Computed values

compound, symmetry, system, method, remark, result, observed
intermetallic SrGa2Sn2, I4/mmm, -, DFT (r2SCAN), "metallic, and in good metals electrons carry most of the heat", Pugh's ductility index (B/G) 4.61; longitudinal sound velocity 3.28 km/s; shear wave velocity 1.34 km/s; mean sound speed 1.52 km/s; Debye temp. 153 K; minimum phonon thermal conductivity 0.38 W/m·K, -
Os2Ga5Si (osmium gallium silicide), C2/m, treated as non-magnetic, DFT (r2SCAN), -, theoretical density 8.87 g/cc; cohesive energy Ec 4.38 eV/atom; DOS(EF) 0.476 per eV per atom, -
Pb2Ti3O8 (lead titanium oxide), C2/m, -, DFT (r2SCAN), -, cell volume per atom 13.9 A^3/atom, -
Sr3Zn2P4 (strontium zinc phosphide), C2/m, -, DFT (r2SCAN), -, stiffness coefficient c46 6.2 GPa, -
PuBr2 (plutonium bromide), P-3m1, -, r2SCAN+rVV10, -, average net Bader charge per Pu atom 1.42 e; average net Bader charge per Br atom -0.71 e, -
Na2CoAuO4 (sodium cobalt gold oxide), Amm2, -, r2SCAN+U shifted to the HSE06 gap, -, absorption threshold for vertical transitions at α = 1 μm⁻¹ 3.85 eV; computed energy difference ΔE (absorption onset minus band gap) 0.32 eV; absorption threshold for vertical transitions at α = 10 μm⁻¹ 4.09 eV; direct-transition absorption coefficient α(589 nm) 0.00 per μm; limiting efficiency of a 0.5-micrometre-thick solar cell based on the direct absorption spectrum 0.3 %, -
CsNO2, P3121, interstitial H, r2SCAN with HSE06 band edges, -, donor level (+/0) above Ev 2.10 eV; donor level (+/0) below Ec 2.19 eV; acceptor level (0/-) above Ev 3.68 eV; acceptor level (0/-) below Ec 0.62 eV, -
NbRhSi (niobium rhodium silicide), F-43m, -, SevenNet-l3i5+D3(BJ) (machine-learned potential), -, ΔHf -0.66 eV/atom, -
Ti2Pd2Au2InAl, P-4m2, -, DFT (r2SCAN), -, average imaginary part of the interband relative permittivity (800–2500 nm) 31, -
wurtzite gallium nitride, P63mc, under +6.75% shear between [1-100] and [11-20], DFT (PBEsol), -, computed bandgap 1.66 eV, unstrained GaN (P63mc): band gap 3.34 eV
ZrCuSiAs-type LaMnAsO, -, -, DFT (r2SCAN), -, electric field gradient Vzz at La 8.33 ×10²¹ V/m²; η of the EFG at La 0.00; size of the La NMR quadrupolar coupling CQ 41.5 MHz; position of the highest-frequency peak in the lanthanum NQR spectrum 8.90 MHz; electric field gradient Vzz at Mn 2.05 ×10²¹ V/m²; η of the EFG at Mn 0.00, -
wolframite InTaO4, P2/c, +0.5% biaxial strain in the (001) plane, DFT (PBEsol), -, lowest optical phonon frequency at Γ (imaginary shown as negative) 104.3 cm⁻¹, -
zinc-blende gallium arsenide, -, Zr atom occupying a Ga lattice site (ZrGa), r2SCAN with HSE06 band edges, -, donor level (+/0) above Ev 1.05 eV; donor level (+/0) below Ec 0.31 eV, -
Co2PaReO8, Cmmm, -, r2SCAN+U, -, hole effective mass along the c axis 2.5 mₑ; hole effective mass along the a axis 2.7 mₑ; effective mass of holes in the b direction 9.0 mₑ, -
intermetallic TaNb4V, P4/mmm, -, DFT (r2SCAN), -, minimum niobium–vanadium bond distance d_min 2.80 angstrom; nearest-neighbour Nb–Nb distance 2.84 angstrom; minimum tantalum–niobium bond distance d_min 2.86 angstrom, -
TiAl(101) on CaTiO3(100) (orthorhombic perovskite structure), -, -, r2SCAN+rVV10 with HSE06 band edges, -, electron barrier height 0.0131 eV, -